* Be2NaBO4(103) slab (space group I-42m, No. 121): r2SCAN meta-GGA E_vac − E_VBM 4.1 eV
* WTl2F7 (space group Cc, No. 9): r2SCAN+U magnetic Curie temperature 0.58 K, magnetic transition temperature (MFA) 0.77 K, asymptotic Curie temperature 0.77 K, spin-wave bandwidth 0.60 meV, spin-wave exchange stiffness D 2.3 meV Å², exchange stiffness A 0.01 pJ/m
* ReB (space group Pnma, No. 62): r2SCAN meta-GGA min. optical phonon freq. at Γ (imag. as negative) 87.67 cm^-1
* ThCsS3 (space group C2/m, No. 12): r2SCAN+rVV10 shortest S–S bond length 2.08 Å, minimum thorium–sulfur bond distance d_min 2.75 Å, minimum cesium–sulfur bond distance d_min 3.38 Å
* ZnHgCd2TeSe2S (space group Pm, No. 6): Stillinger-Weber (force field) GH 26.72 GPa, E_VRH 69.39 GPa, highest Γ-point phonon frequency of the simulation cell 409.4 cm^-1, energy of mixing ΔE_mix (reference states: Cd2HgZnSe3S and Cd2HgZnTe3S, both in space group Pmm2) 8.472 meV atom⁻¹, isotropic Poisson ratio (VRH) 0.298, longitudinal sound velocity vl (polycrystalline) 3.873 km s⁻¹
* Fm-3m Cu(111) on P21/c ZrO2(110): r2SCAN+rVV10 minimum interfacial distance 1.98 Å, interfacial dipole 1.62 eV
* In2Te3 (space group Imm2), electrons: r2SCAN+SOC (remark: The undoped crystal's own electrons and holes change the coefficient by 10 μV/K or more up to 10¹⁹ per cm³ at 900 K, and the second set's often at heavier doping and lower temperature too. Those values hang on the gap, and on giving electrons and holes the same relaxation time. r2SCAN usually makes a gap too narrow. HSE06 gives these bands a gap of 0.86 eV) peak τ-scaled power factor σS²/τ at room temperature 15 ×10¹⁰ W/(m K² s), peak τ-scaled power factor σS²/τ at 600 K 47 ×10¹⁰ W/(m K² s), peak τ-scaled power factor σS²/τ at 900 K 78 ×10¹⁰ W/(m K² s)
* cobalt(II) fluoride (space group P42/mnm, No. 136): r2SCANh B0 120 GPa [measured: bulk modulus 108.7 GPa]
* CuBiSrSe3 (space group P21/m, No. 11), n-type conduction: r2SCAN+SOC (remark: The undoped crystal's own electrons and holes change the coefficient by 10 μV/K or more up to 10¹⁹ per cm³ at 600 K and up to 10²⁰ at 900 K, and the second set's often at heavier doping and lower temperature too. Those values hang on the gap, and on giving electrons and holes the same relaxation time. r2SCAN usually makes a gap too narrow. HSE06 gives these bands a gap of 0.93 eV) Seebeck coefficient at room temperature and a carrier concentration of 1e+18 cm⁻³ -470 uV/K, Seebeck coefficient at room temperature and a carrier concentration of 1e+19 cm⁻³ -277 uV/K, Seebeck coefficient at room temperature and a carrier concentration of 1e+20 cm⁻³ -94 uV/K, Seebeck coefficient at room temperature and a carrier concentration of 1e+21 cm⁻³ -15 uV/K
* TiCaTeO6 (space group P312, No. 149), Ca-on-Ti antisite defect (Ca_Ti): r2SCAN with HSE06 band edges (remark: further charges may be stable) unpaired-electron count n_unp at a net charge of -1 1, unpaired-electron count n_unp at a net charge of -2 0.00
* Ga5PAs4 (space group I-4m2, No. 119): DFT (PBEsol) me* 0.04 mₑ
* Au2NbTa (space group Cmm2, No. 35): r2SCAN meta-GGA electric field gradient Vzz at Ta -5.51 ×10²¹ V/m², size of the Ta NMR quadrupolar coupling CQ 422 MHz, highest zero-field quadrupole resonance frequency of the Ta nuclei 88.5 MHz, electric field gradient Vzz at Nb 2.77 ×10²¹ V/m²
* TiHfS2Se2 (space group C2/m, No. 12), 2D sheet, 4-layer stack: rVV10 density of states N(E) averaged over approximately EF ± 0.2 eV 0.099 states/eV per atom
* Hf2AlGe4 (space group P-4m2): r2SCAN meta-GGA B0 109 GPa
* TiK2H5 (space group P4/mmm, No. 123): PBEsol+DMFT max. long-lived d moment (PM state) 0.844 μB, largest unscreened (instantaneous) d-shell local moment 1.508 μB, quasiparticle mass enhancement 2.886
* Au6PdCr2 (space group C2/m, No. 12): r2SCAN meta-GGA net magnetization 0.0 μB per atom
* AlRuHf4C2 (space group P-6m2, No. 187): r2SCAN meta-GGA density of states N(E) averaged over approximately EF ± 0.2 eV 0.508 states/eV per atom
* C14H14BrNO (space group P-1, No. 2): r2SCAN+rVV10 electron effective mass along a direction 15° from [100] 4.9 mₑ, electron m* at 11° relative to [01−1] 7.2 mₑ
* Sn2Cu4Sr (space group I4/mcm, No. 140): r2SCAN meta-GGA (remark: without LO-TO splitting) ω_max(Γ) 216 cm^-1
* Ga (space group P-1): r2SCAN meta-GGA optical dielectric constant (real part, 633 nm) -40, imaginary part of the dielectric constant at a wavelength of 633 nm 39
* La2MnPt4Ge3 (space group P-4m2): r2SCAN meta-GGA log-log slope of magnetic moment versus volume 0.41, inverse volume compressibility 130 GPa
* half-Heusler ZrFeTe: r2SCAN meta-GGA maximum polar LO phonon wavenumber 318 cm^-1
* Ir3Ba2O10 (space group C2/m, No. 12): r2SCAN meta-GGA mean Ba Bader volume 21.8 Å3, mean Ir Bader volume 11.1 Å3, mean O Bader volume 11.9 Å3
* CsCa2 (space group P63/mmc): r2SCAN meta-GGA formation energy 0.2 eV per atom